r²SCAN+rVV10 gives orthorhombic AgCeRbS₃ (#63) an electric field gradient V_zz at Rb of 2.10 ×10²¹ V/m², an electric field gradient asymmetry η at the rubidium nucleus of 0.02, an absolute value of eQV_zz/h at the rubidium nucleus of 6.77 MHz, a highest nuclear quadrupole resonance frequency of rubidium of 3.39 MHz, an electric field gradient V_zz at Ag of -3.72 ×10²¹ V/m² and an electric field gradient asymmetry η at the silver nucleus of 0.41.
PET-OMat-S (machine-learned potential) gives rhombohedral ordered In₀.₇₅Al₀.₂₅P₀.₇₅Sb₀.₂₅ (#160) (shear strain of +3.38% between the [0001] and [112̄0] directions) a lowest optical phonon frequency at Γ (imaginary shown as negative) of 32.93 cm^-1.
r²SCAN predicts that the (112̄6) face of rhombohedral AlBe₄Pt (#166) has a specific surface energy of 1.83 J m⁻².
r²SCAN+U+rVV10 gives triclinic H₁₀MnN₄O₈S₂ (#2) a Pugh's ratio B/G of 2.21, a longitudinal acoustic velocity of 5.35 km s⁻¹, a sound velocity v_T (shear mode) of 2.84 km s⁻¹, a mean acoustic wave velocity of 3.17 km s⁻¹, a Debye temp. of 460 K and a κ_L,min of 1.5 W/m·K.
MS2 gives cubic C (#227) an isotropic shear modulus of 554 GPa, an orientation-averaged Young's modulus of 1191 GPa, a ν_iso of 0.0741, an elastic constant C11 of 1125 GPa, an elastic constant C12 of 137 GPa and an elastic constant C13 of 137 GPa. Experiment gives it a shear modulus of 535 GPa (diamond), a Young's modulus of 1000 GPa (diamond, type IIa), a Poisson's ratio of 0.069 (diamond), a C11 of 1076.4 GPa (cubic, 298 K) and a C12 of 124 GPa (single crystal, 300 K).
r²SCAN gives AlN (Pa-3) an electronic contribution to the dielectric constant from r2SCAN of 5.23. Measurements on AlN (P63mc) find an electronic permittivity of 4.6.
r²SCAN predicts that orthorhombic B₂CoIr₂Sc (#65) has an absolute value of eQV_zz/h at the cobalt nucleus of 4.79 MHz and a highest nuclear quadrupole resonance frequency of cobalt of 1.02 MHz.
r²SCAN gives hexagonal CuLaSi (#187) a volume-specific absorption cross-section σ_abs/V of a small sphere in H₂O (400–700 nm) of 17 μm²/μm³ and a volume-specific absorption cross-section σ_abs/V of a small sphere in H₂O (700–1350 nm) of 6.6 μm²/μm³.